## Sc2BeHg in Fm-3m
DFT-PBEsol results
volume: 18.6 Å³ per atom

## CuThNSe in R-3m
hybrid DFT (HSE06) results
theoretical band gap: 1.80 eV

## Na2LiGa3Te6 in Fdd2
r²SCAN+rVV10 results
largest Brillouin figure n⁷p²/ρv: 872.2 10⁻⁹ m² s/kg
change of the mean refractive index with pressure: 23.95 10⁻³ per GPa
largest stress-optic coefficient: 155.6 per TPa
largest acousto-optic figure of merit for longitudinal sound: 64.7 10⁻¹⁵ s³/kg

## BaMg2CoH8 in P-3m1
r²SCAN+rVV10 results
width of the clear window above the lowest plasmon: 0.00 eV
width of the hyperbolic range of photon energy: 0.06 eV
chroma C*: 17
lightness L*: 30
redness a*: 17
yellowness b*: -4

## Li4I3Br in Pm-3m
PET-OMAD-S (machine-learned potential) results
volume: 24.3 Å³ per atom

## B2 ruthenium monoaluminide, under uniaxial strain of +0.8% in the [110] direction
DFT-PBEsol results
volume: 13.2 Å³ per atom
measured: unstrained RuAl (Pm-3m): volume 13.39 Å³/atom (diffraction)

## Nb2MoCN2 in P-6m2
MACE-MPA-0 (machine-learned potential) results
lowest optical phonon at the zone centre (negative if imaginary): 104.7 cm⁻¹

## BeIn2Si4As8 in I-4
r²SCAN+rVV10 results
density: 4.71 g/cm³
energy above competing phases: 42 meV/atom
cohesive energy: 3.71 eV/atom

## BNO4 in I-4
PET-OMAD-S (machine-learned potential) results
shear modulus (Hill average): 106.0 GPa
Young's modulus (Hill average): 246.8 GPa
elastic constant C11: 264.3 GPa
elastic constant C12: -6.61 GPa
elastic constant C13: 90.30 GPa
elastic constant C33: 242.2 GPa

## T2-MgAl2C2 in P-3m1, at a pressure of 4 GPa
DFT-PBE results
hole mass (harmonic mean over directions): 0.611 m_e

## Mo2SSe2Te in P3m1, P substituting for Te, 1 in 4
optB86b-vdW results
theoretical widest gap near the Fermi level: 0.325 eV
theoretical gap between filled and empty levels: 0.000 eV

## Cd2(BF4)As in P212121
r²SCAN+rVV10 with independent particles and HSE06's gap, at 589 nm results
birefringence at 589 nm, if that lies below the direct gap: 0.176
refractive index at 589 nm, if that lies below the direct gap: 2.15

## strontium hydride bromide in P4/nmm
DFT (r2SCAN) results
electronic permittivity by r2SCAN: 3.68

## AgAl3 in P-3m1
DFT-PBEsol results
density: 4.817 g/cm³
mean distance to the nearest neighbour: 2.820 Å
lattice constant a: 2.862 Å
lattice constant c: 9.176 Å
mean distance from the Al site to its 12 nearest neighbours: 2.847 Å

## CaZn4Se4S in Imm2
a calculation of effective masses (r²SCAN on HSE06's structure, without spin-orbit coupling) results
remark: or more
hole mass in the heaviest direction: 50 mₑ

## Th6ScHg3 in P63mc
DFT (r2SCAN) results
energy of formation: -0.10 eV per atom

## Li5V3O8 in P212121
r²SCAN+U results
largest atomic moment: 1.40 μB
magnetisation: 0.00 T
lead of parallel spins over the best other order: -9 meV per magnetic atom

## neptunium(IV) chloride in I41/amd
r²SCAN+rVV10 results
theoretical least direct gap: 1.11 eV

## Ta2Nb3 in I4/mmm
DFT (r2SCAN) results
share of daylight that a film 10 nm thick passes: 30 %

## GdC4 in P21/c
DFT (r2SCAN) results
density: 5.85 g/cm³
cohesive energy: 7.06 eV/atom
states at Fermi level: 0.27 per eV per atom

## AlAg in Pmma, periodic 3/3 multilayer
DFT (r2SCAN) results
theoretical band gap: 0.00 eV

## Ba2TiWS6 in P-3m1
r²SCAN+rVV10 results
density: 5.17 g/cm³
energy above competing phases: 90 meV/atom
cohesive energy: 5.30 eV/atom
states at Fermi level: 0.35 per eV per atom

## NaZnN in Pmn21
r²SCANh results
net moment: 0.00 μB per atom

## zinc germanium dinitride in R-3m, under biaxial strain of +1% in the (0001) plane
HSE06@PBE results
theoretical smallest direct gap: 2.065 eV
measured: unstrained ZnGeN2 (Pna21): band gap 3.2 eV

## strained Pt/Co3/Pd1/Ag1 heterostructure (ε = −2%)
DFT-PBEsol results
strain energy of magnet and cap: 2.10 J/m²

## dolomite-type barium titanium borate
DFT (r2SCAN) results
highest vibration at Γ, without the longitudinal shift: 1233 cm⁻¹
strongest Raman line between 120 and 400 cm⁻¹: 376 cm⁻¹
scattering efficiency of the strongest Raman line between 120 and 400 cm⁻¹: 200.1 10⁻⁹ per cm and steradian
scattering efficiency of all the Raman lines between 120 and 400 cm⁻¹, longitudinal ones aside: 391.2 10⁻⁹ per cm and steradian
share of the strongest Raman line between 120 and 400 cm⁻¹ in the spectrum's area: 27 %

## delafossite copper(I) gallium oxide in R-3m, under biaxial strain of -1.2% in the (0001) plane
DFT-PBEsol results
lattice constant a: 2.938 Å
lattice constant c: 17.23 Å
density: 6.391 g/cm³
mean distance to the nearest neighbour: 1.880 Å
shortest distance from Ga to its first shell of neighbours: 1.982 Å
longest distance from Ga to its first shell of neighbours: 1.982 Å
measured: unstrained CuGaO2 (R-3m): density 6.034 g/cm³ (X-ray); unstrained CuGaO2 (delafossite, R-3m): a = 2.977, c = 17.171 Å

## sphalerite zinc telluride, at a pressure of 2 GPa
DFT-PBEsol results
Poisson's ratio (Hill average): 0.323
longitudinal speed of sound in a polycrystal: 3.955 km/s
transverse speed of sound in a polycrystal: 2.021 km/s
elastic Debye temperature: 224.9 K
measured: ZnTe (F-43m) at ambient pressure: Poisson's ratio 0.3, longitudinal speed of sound 3.8 km/s (298 K), Debye temperature 223 K

## Na3VO4 in I-42m
PBEsol, harmonic results
lowest optical phonon at Γ (negative if imaginary) by PBEsol: 133 cm⁻¹
highest phonon at Γ without the LO shift by PBEsol: 822 cm⁻¹
lowest phonon among the waves that double the cell (negative if imaginary) by PBEsol: 50 cm⁻¹
most imaginary phonon (negative, or 0 if there is none) by PBEsol: 0 cm⁻¹
top of the phonon spectrum by PBEsol: 874 cm⁻¹
mean phonon frequency by PBEsol: 329 cm⁻¹

## BaGdScO4 in Cmcm
DFT (r2SCAN) results
largest atomic moment: 6.84 μB
magnetisation: 0.00 T
lead of parallel spins over the best other order: -3 meV per magnetic atom

## KCoCl3 in Pm-3m
r²SCAN+U results
net moment: 0.00 μB per atom

## Cr2VO6 in C2/m
r²SCAN+U results
density: 4.80 g/cm³
energy above competing phases: 38 meV/atom
states at Fermi level: 0.19 per eV per atom